{"formula": "RaGdB12", "sg": "No. 123", "xc": "DFT (r2SCAN)", "NN B–B separation [Å]": 1.64, "distance between the nearest gadolinium and boron atoms [Å]": 3.05, "distance between the nearest radium and boron atoms [Å]": 3.10}
{"formula": "lead selenide", "sg": "No. 186", "case": "valence-band holes", "xc": "r2SCAN + spin-orbit coupling", "remark": "The undoped crystal's own electrons and holes change the coefficient by 10 μV/K or more up to 10¹⁸ per cm³ at 300 K, up to 10¹⁹ at 600 K and up to 10²⁰ at 900 K, and the second set's often at heavier doping and lower temperature too. Those values, of which some even have their sign reversed, hang on the gap, and on giving electrons and holes the same relaxation time. r2SCAN usually makes a gap too narrow. HSE06 gives these bands a gap of 0.11 eV", "(S²σ/τ)_max at T = 300 K subject to abs(S) ≥ 100 μV/K [×10¹⁰ W/(m K² s)]": 3.9, "(S²σ/τ)_max at T = 600 K subject to abs(S) ≥ 100 μV/K [×10¹⁰ W/(m K² s)]": 18, "(S²σ/τ)_max at T = 900 K subject to abs(S) ≥ 100 μV/K [×10¹⁰ W/(m K² s)]": 36}
{"formula": "BaZnP2O7", "sg": "P-1", "xc": "r2SCAN+D3", "cell volume per atom [Å^3/atom]": 12.9, "experimental value": "volume = 13.01 Å³/atom (diffraction)"}
{"formula": "Cs2CaMgF6", "sg": "Fm-3m", "xc": "DFT (r2SCAN)", "electron effective mass m* [mₑ]": 0.44}